| Crystal | Space group | Theory | Energy of formation [eV/atom] | experiment |
|---|---|---|---|---|
| La3GaAl4O12 | Cm | r²SCAN | -3.25 | - |
| beta-GeS2 | P21/c | r²SCAN | -0.40 | formation enthalpy -125 kJ/mol (at 298 K, by fluorine bomb calorimetry) |
| monoclinic indium(II) selenide | - | HSE06+D3 | -0.60 | InSe (rhombohedral, R3m): formation enthalpy -118 kJ/mol, or -0.6115 eV/atom (298 K) |
| Sn7SSe4Te2 | R-3m | MACE-MPA-0 (machine-learned potential) | -0.39 | - |
| Hf2TiPdN | P4/mmm | r²SCAN | -1.06 | - |
| SrMg2AuZn | I4mm | r²SCAN | -0.43 | - |
| Ag2CdPbS4 | I-42m | r2SCAN+SOC | -0.33 | - |
| SrTaO2N (strontium tantalum oxynitride) | Cc | r²SCAN | -2.68 | - |
| La2NiZnC | P4/mmm | r2SCAN+rVV10 | -0.29 | - |
| PdAg6Au5 | Immm | r²SCAN | -0.10 | - |
| TaNb3C2P2 | P3m1 | r²SCAN | -0.91 | - |
| In2Al3Sb5 | Imm2 | r²SCAN | -0.25 | - |
| CaLi2As2 | P-3m1 | r²SCAN | -0.70 | - |
| GeBr4 (tetrabromogermane) | P-43m | r2SCAN+rVV10 | -0.64 | - |
| SrCd2Br6·8H2O | P21212 | r2SCAN+rVV10 | -1.21 | - |
| Dy2MnTcO6 | P21/c | r2SCAN+U | -2.98 | - |